First-principles data

Task: estimate the r2SCAN+rVV10 result for C2/c Cu6Sn5(100) on P-4m2 AlInAs2(100) [zincblende (110)].
Answer: shortest interatomic distance across the interface 2.36 Å and interface dipole -0.07 eV

Q: What does r2SCAN+U give for Ta$_{2}$NiTe$_{2}$O$_{10}$ (P$\bar{1}$)?
A: The calculated band-gap energy is 3.46 eV.

Q: What does DFT (r2SCAN) give for C$_{12}$H$_{8}$CaN$_{2}$O$_{6}$ (P2$_{1}$/c)?
A: The bandgap (r2SCAN, SOC not included) is 3.03 eV.

Q: What does r2SCAN+rVV10 give for Np$_{3}$ScRb$_{4}$Te$_{8}$ (R$\bar{3}$m)?
A: The formation energy from the elements is -1.43 eV per atom.

Q: What does r2SCAN with spin–orbit coupling give for AgY$_{2}$NaS$_{4}$ (Imma)?
A: The spin-splitting energy ΔE (VB) is 0.00 meV, the valence-band linear Rashba/Dresselhaus spin-splitting coefficient is 0.00 eV Å, the conduction-band spin splitting Δ$_{c}$ is 0.00 meV and the spin-splitting coefficient α for conduction electrons is 0.00 eV Å.

Task: estimate the r2SCAN and r2SCAN+rVV10 result for MgXe$_{2}$F$_{16}$As$_{2}$ (Pbam).
Answer: static dielectric constant κ 4.1

Task: estimate the DFT (r2SCAN) result for AlHg$_{2}$CuS$_{4}$ (I$\bar{4}$).
Answer: formation energy from the elements -0.59 eV per atom

Task: estimate the r2SCAN+rVV10 result for C$_{34}$H$_{24}$F$_{6}$MnN$_{4}$O$_{8}$ (P$\bar{1}$).
Answer: net spin moment 0.06 μ_B/atom

Q: What does r2SCAN+rVV10 give for In2VTe4 (P-3m1) (at 600 K)?
A: The median speed of the phonons responsible for heat conduction along the easiest heat-flow direction is 1.3 km/s and the τ$_{median}$ of heat carriers along the axis of largest κ is 16 ps.

Task: estimate the DFT (r2SCAN) result for Sn$_{2}$Ni$_{2}$Ba (P4/nmm).
Answer: unscreened Drude plasma frequency ħω_p 3.88 eV, lowest bare plasma energy over all polarisations 2.78 eV, energy of the lowest plasmon mode 11.56 eV, −Re(ε)/Im(ε) at a wavelength of 633 nm 0.38, fraction of incident sunlight absorbed by an opaque specimen 42 % and daylight transmittance of a 10 nm film 42 %

Task: estimate the DFT (r2SCAN) result for CuZnS$_{2}$O$_{8}$ (C2/m).
Answer: calculated direct band gap 1.11 eV

Task: estimate the DFT (r2SCAN) result for Ca3LaRh (C2/m) (remark: metallic, and in good metals electrons carry most of the heat).
Answer: B/G 1.94, longitudinal speed of sound 3.50 km/s, transverse sound velocity 1.93 km/s, average sound velocity 2.15 km/s, Debye temperature T$_{D}$ 196 K and lower limit of lattice thermal conductivity 0.38 W m⁻¹ K⁻¹

Task: estimate the r2SCAN+rVV10 result for P4/mmm NbRu(111)/P4$_{2}$/mnm CoGa$_{3}$(111).
Answer: interface separation energy 4.37 J/m^2, shortest interatomic distance across the interface 2.47 Å and contact potential difference 0.11 eV

Task: estimate the r2SCAN+rVV10 with HSE06 band edges result for a $\mathrm{O_{P}}$ center in AlSr$_{2}$GeP (P2$_{1}$/m) (in the growth that favours it most).
Answer: formation energy in the +1 charge state with the Fermi level at the valence band maximum 0.12 eV and formation energy in the 0 charge state with the Fermi level at the valence band maximum 0.79 eV

Q: What does revPBE give for MnLuO$_{3}$ (P6$_{3}$cm)?
A: The lattice parameter a is 6.105 Å and the length of lattice vector c is 11.524 Å.
Experiment gives it a = 6.042, c = 11.37 Å (diffraction).

Task: estimate the DFT (r2SCAN) result for CuIrZr (Cmcm).
Answer: shear modulus G 64.4 GPa, Young's modulus of elasticity 173 GPa, Poisson ratio 0.35, theoretical density 11.7 g cm⁻³, modulus of hydrostatic compression 186 GPa and universal anisotropy 0.21

Q: What does DD-RSH-CAM give for a $\mathrm{Li_{Cd}}$ center in CdS (P6$_{3}$mc) (site 2b at 1/3 2/3 0.83)?
A: The charge-state transition level (−/+) referenced to the VBM is 0.83 eV and the charge-state transition level (−/+) under the CBM is 1.92 eV.

Task: estimate the r2SCAN+rVV10 result for Zn$_{2}$CdCaTe$_{4}$ (I$\bar{4}$2m).
Answer: formation energy from the elements -0.74 eV per atom

Q: What does DFT (r2SCAN) give for ThPd$_{3}$Ba$_{4}$O$_{12}$ (R$\bar{3}$m)?
A: The average Bader volume of Ba is 23.7 Å3, the average Bader volume of Pd is 10.6 Å3, the average Bader volume of Th is 16.8 Å3 and the average Bader volume of O is 13.4 Å3.

Q: What does DD-RSH-CAM give for a $\mathrm{O_{i}}$ center in H-LaBO$_{3}$ (P2$_{1}$/m)?
A: The charge-state transition level (0/+) referenced to the VBM is 1.51 eV, the charge-state transition level (0/+) under the CBM is 6.60 eV, the charge-state transition level (2−/0) referenced to the VBM is 3.24 eV and the charge-state transition level (2−/0) under the CBM is 4.88 eV.

Q: What does DD-r2SCANH with spin-orbit coupling give for Lu$_{4}$Na$_{2}$Si$_{8}$PN$_{17}$ (P1)?
A: The E$_{g}$^dir − E$_{g}$ (DD-r2SCANH) is 0.66 eV.

Q: What does r2SCAN+rVV10 with HSE06 band edges give for a F$\bar{4}$3m BN(110)/R$\bar{3}$m Bi$_{2}$Se$_{3}$(0001) stack?
A: The valence band step from Bi$_{2}$Se$_{3}$ to BN is -1.95 eV.

Task: estimate the DFT (r2SCAN) result for AgSc$_{2}$ (Cmcm).
Answer: calculated band-gap energy 0.00 eV

Q: What does r2SCAN+rVV10 give for Y$_{8}$Si$_{3}$AsTe$_{3}$ (R$\bar{3}$m)?
A: The DOS at E$_{F}$ is 0.27 per eV per atom.